gamma-Ni31Si12
functional: PBE+D3
average volume per atom: 10.6 Å^3/atom
lab value: volume 11.01 Å³/atom (diffraction)

Mg2PH (space group R-3m, #166)
functional: r2SCAN
average volume per atom: 20.3 Å^3/atom

Rh4Mg3CaN4 (space group I4/mmm, #139)
functional: HSEsol
average volume per atom: 12.9 Å^3/atom

Sn4CuCs3 (space group Pmmn, #59)
functional: HSE06
average volume per atom: 43.5 Å^3/atom

SnPdMgSrGe (space group C222_1, #20)
functional: r2SCAN
average volume per atom: 23.0 Å^3/atom

ZnNb4C2P (space group P-6m2, #187)
functional: r2SCAN
average volume per atom: 14.1 Å^3/atom

Ta2Se5 (space group Pmmn, #59), -2% equibiaxial strain in (001)
functional: PET-MAD-S 1.6+D3(BJ) (machine-learned potential)
average volume per atom: 31.5 Å^3/atom

AlIrCa (space group Pnma, #62)
functional: r2SCAN
average volume per atom: 19.2 Å^3/atom

IrGd6Cl11 (space group C2/m, #12)
functional: r2SCAN+rVV10
average volume per atom: 24.7 Å^3/atom

Cs4NiO4 (space group I-4)
functional: r2SCAN+U
average volume per atom: 24.5 Å^3/atom

CdZn3SnO6 (space group R3m)
functional: r2SCAN
average volume per atom: 12.6 Å^3/atom

InTlLiF6 (space group P312, #149)
functional: r2SCAN
average volume per atom: 14.2 Å^3/atom

YScFe2Ge2C (space group Cm)
functional: r2SCAN
average volume per atom: 15.7 Å^3/atom

SrTi3O7 (space group P21/m)
functional: HSE06
average volume per atom: 12.1 Å^3/atom

Zn3Ba (space group R-3m, #166), spin polarisation off
functional: r2SCAN
average volume per atom: 24.4 Å^3/atom

AmMoO4Br (space group P-1)
functional: r2SCAN
average volume per atom: 18.7 Å^3/atom

Bi2RuFeLa6 (space group R3m, #160)
functional: PET-OMat-S (machine-learned potential)
average volume per atom: 31.3 Å^3/atom

VIn2NaCl6 (space group Pnnm, #58)
functional: r2SCAN+U+rVV10
average volume per atom: 25.5 Å^3/atom

GaPt6Fe (space group P4/mmm, #123)
functional: r2SCAN
average volume per atom: 14.8 Å^3/atom

C15 Ni2Ca (space group Fd-3m, #227)
functional: PBEsol
average volume per atom: 14.7 Å^3/atom

RhCo2Y5 (space group I4/mcm, #140)
functional: r2SCAN
average volume per atom: 23.0 Å^3/atom

FeMnZrSi2 (space group I-4m2, #119)
functional: r2SCAN
average volume per atom: 14.4 Å^3/atom

Ba3CoO5 (space group I4/mcm)
functional: r2SCAN+U
average volume per atom: 17.2 Å^3/atom

Ca2Ga0.714Al1.286O5 (space group Ima2, #46), chemically disordered alloy
functional: r2SCAN
average volume per atom: 11.6 Å^3/atom

ZrAu3 (space group Pmmn), +3% biaxial strain in the (010) plane
functional: HSE06
average volume per atom: 18.7 Å^3/atom

Sn2PtSc6 (space group P-62m, #189)
functional: r2SCAN
average volume per atom: 22.7 Å^3/atom

Al4Y4O11 (space group P1, #1)
functional: r2SCAN
average volume per atom: 10.7 Å^3/atom

PaCuNaSe3 (space group Cmcm, #63)
functional: r2SCAN
average volume per atom: 24.8 Å^3/atom

HgCu2GeS4 (space group Fmm2, #42)
functional: PET-MAD-S 1.6 (machine-learned potential)
average volume per atom: 19.9 Å^3/atom
lab value: HgCu2GeS4 (I-42m): volume 19.84 Å³/atom (diffraction)

ordered In0.4Ga0.6P0.2As0.8 (space group R3m, #160)
functional: SG4
average volume per atom: 24.2 Å^3/atom

Ni4PtCo4 (space group I4/mmm, #139)
functional: MACE-MPA-0 (machine-learned potential)
average volume per atom: 11.5 Å^3/atom

BiSn4 (space group P2_1/c, #14)
functional: r2SCAN+rVV10
average volume per atom: 28.6 Å^3/atom